First-principles data

Within r²SCAN, Sr3LaRhO6 in R-3c is found to have a convex hull distance ΔE_hull of 0.0 meV per atom, a cohesive energy per atom of 5.62 eV atom⁻¹ and a ρ_calc of 6.11 g/cm3. Au_In in zinc indium gallium oxide (ZnInGaO4) in R3m, No. 160 was studied in HSE, where its (2+/1+) thermodynamic transition level above the valence band edge equals 1.18 eV, its (2+/1+) thermodynamic transition level below the conduction band edge equals 1.85 eV, its (1+/0) thermodynamic transition level above the valence band edge equals 1.48 eV, its (1+/0) thermodynamic transition level below the conduction band edge equals 1.54 eV, its (0/1−) thermodynamic transition level above the valence band edge equals 2.75 eV and its (0/1−) thermodynamic transition level below the conduction band edge equals 0.28 eV. Th(NO3)2(OH)2·2H2O in C2/c, No. 15 was studied in r²SCAN+rVV10, where its phonon free energy Fph(50 K) equals 161 meV per atom, its phonon free energy Fph(100 K) equals 160 meV per atom, its phonon free energy Fph(200 K) equals 152 meV per atom, its phonon free energy Fph(298 K) equals 138 meV per atom, its phonon free energy Fph(600 K) equals 70 meV per atom and its phonon free energy Fph(1000 K) equals -64 meV per atom. Within r²SCAN+U, Sr3Mn2FeO9 in P-3m1 is found to have an avg. on-site spring constant k of Sr of 94 N/m, an avg. on-site spring constant k of Mn of 340 N/m, an avg. on-site spring constant k of Fe of 216 N/m and an avg. on-site spring constant k of O of 156 N/m. intermetallic Hf2Zr2Ni2In5 in P2/m, No. 10 was studied in r²SCAN, where its formation energy per atom equals -0.43 eV atom⁻¹. Within r²SCAN, intermetallic Sc3Ru in Pnma, No. 62 is found to have a mean imaginary part of the interband dielectric function from 800 to 2500 nm of 40. Within r²SCAN, NaZnAsO4·2H2O in P-1, No. 2 is found to have a r²SCAN bandgap excluding SOC of 3.96 eV. Electron carriers in intermetallic TbAuSn in P63mc, No. 186 was studied in HSE, where its Seebeck coefficient at 900 K and a carrier concentration of 1e+18 cm⁻³ equals -20 μV K⁻¹, its Seebeck coefficient at 900 K and a carrier concentration of 1e+19 cm⁻³ equals -20 μV K⁻¹, its Seebeck coefficient at 900 K and a carrier concentration of 1e+20 cm⁻³ equals -26 μV K⁻¹ and its Seebeck coefficient at 900 K and a carrier concentration of 1e+21 cm⁻³ equals -51 μV K⁻¹. Within r²SCAN, Ba2In2Sn5 in P4/mmm is found to have a mean Bader effective charge QB of Ba of 1.19 e, a mean Bader effective charge QB of In of -0.25 e and a mean Bader effective charge QB of Sn of -0.38 e. Within r²SCAN, strontium germanide (SrGe2) in I41/amd, No. 141 is found to have a calculated bandgap of 0.00 eV. β-MoAg2O4 was studied in r²SCAN+U, where its ρ_calc equals 6.20 g/cm3 and its signed distance to the hull of all other phases (positive above) equals -22 meV per atom. Experiment gives it a density of 6.18 g/cm³. In2O3-MgO glass (molar ratio 81.8:18.2) was studied in r²SCAN+rVV10 (remark: a learned potential made the glass; this method failed its lab check; its conductivities tend to be low), where its thermal conductivity (Allen-Feldman, 600 K) equals 0.875 W/(m·K). Cs3I2F in Cmcm, No. 63 was studied in r²SCAN+rVV10, where its formation energy per atom equals -2.13 eV atom⁻¹. Within r²SCAN, AgSrSF in P4/nmm, No. 129 is found to have an Ag 4d orbital occupancy per atom of 9.8, a mean energy of the filled silver 4d states measured from the valence band edge of -3.45 eV, a S 3p orbital occupancy per atom of 5.2, a mean energy of the filled sulfur 3p states measured from the valence band edge of -2.18 eV, a F 2p orbital occupancy per atom of 5.8 and a mean energy of the filled fluorine 2p states measured from the valence band edge of -4.93 eV. Within r²SCAN, Ir5Al6 in Immm is found to have an a of 4.232 Å, a lattice constant b of 5.846 Å, a lattice constant c of 12.69 Å, a ρ_calc of 11.88 g/cm3 and a mean nearest-neighbor separation of 2.554 Å. Cu2YP2Te2O4 in I4/mmm, No. 139 was studied in SG4, where its density of electronic states g(E) within roughly 0.4 eV on either side of the Fermi level equals 0.239 states/eV per atom. Within r²SCAN, the (001) surface of Ca4Pd4Si3 in C2/c (ending in half a plane of Si over CaPd) is found to have a surface energy σ of 1.19 J/m2. Within SevenNet-0+D3(BJ) (machine-learned potential), yttrium hafnium zirconium oxide (Y4HfZr3O14) in R-3m, No. 166 is found to have a Voigt–Reuss–Hill shear modulus of 83.81 GPa, a Young's modulus (Voigt–Reuss–Hill average) of 216.0 GPa, an elastic stiffness constant C11 of 275.1 GPa, an elastic stiffness constant C12 of 111.8 GPa, an elastic stiffness constant C13 of 119.7 GPa and an elastic stiffness constant C33 of 282.7 GPa. ordered TiGa0.5Al0.5 in Fm-3m, No. 225 was studied in r²SCAN, where its atomic volume equals 15.8 Å^3/atom. beryllium zinc selenide (BeZn3Se4) in I-42m, No. 121 was studied in WC, where its calculated min. direct gap equals 1.686 eV. barium magnesium fluoride (Ba6Mg11F34) in P-1, No. 2 was studied in r²SCAN, where its atomic volume equals 13.2 Å^3/atom. In experiments on it, the volume is 13.25 Å³/atom (diffraction). Within r²SCAN+U+rVV10, gallium tin vanadium oxide (Ga2SnVO4) in P1, No. 1 is found to have a maximum atomic magnetic moment μ_max of 2.12 Bohr magnetons, a magnetization of 0.00 T, an abs(P(EF)) of 0.00 % and an energy by which FM order is favored over the best competing order of -143 meV per magnetic atom. WZ InAs was studied in HSE06 with spin–orbit coupling, where its undoped thermopower S at room temperature with relaxation time inversely proportional to the DOS equals -583 μV K⁻¹, its undoped thermopower S at 600 K with relaxation time inversely proportional to the DOS equals -270 μV K⁻¹ and its undoped thermopower S at 900 K with relaxation time inversely proportional to the DOS equals -173 μV K⁻¹. Within r²SCAN with spin–orbit coupling, electrons in AuScSnTe3 in P21/m (remark: The undoped crystal's own electrons and holes change the coefficient by 10 μV/K or more up to 10¹⁸ per cm³ at 300 K, up to 10¹⁹ at 600 K and up to 10²⁰ at 900 K, and the second set's often at heavier doping and lower temperature too. Those values, of which some even have their sign reversed, hang on the gap, and on giving electrons and holes the same relaxation time. r2SCAN usually makes a gap too narrow. HSE06 gives these bands a gap of 0.54 eV) is found to have a Seebeck coefficient at 900 K and a carrier concentration of 1e+18 cm⁻³ of 45 μV K⁻¹, a Seebeck coefficient at 900 K and a carrier concentration of 1e+19 cm⁻³ of 3 μV K⁻¹, a Seebeck coefficient at 900 K and a carrier concentration of 1e+20 cm⁻³ of -209 μV K⁻¹ and a Seebeck coefficient at 900 K and a carrier concentration of 1e+21 cm⁻³ of -120 μV K⁻¹.